Simulation summary

Compound  Symmetry  System  experiment  Functional  Result
monoclinic Ni2Pt  C2/m  -  -  r2SCAN  magnetisation 0.61 T; spin polarisation at Fermi level -74 %
orthorhombic KTe  Pbam  -0.8% biaxial strain in the (001) plane  unstrained KTe (P63/mmc): volume = 42.70 Å³/atom (diffraction)  PBEsol  volume 34 Å³/atom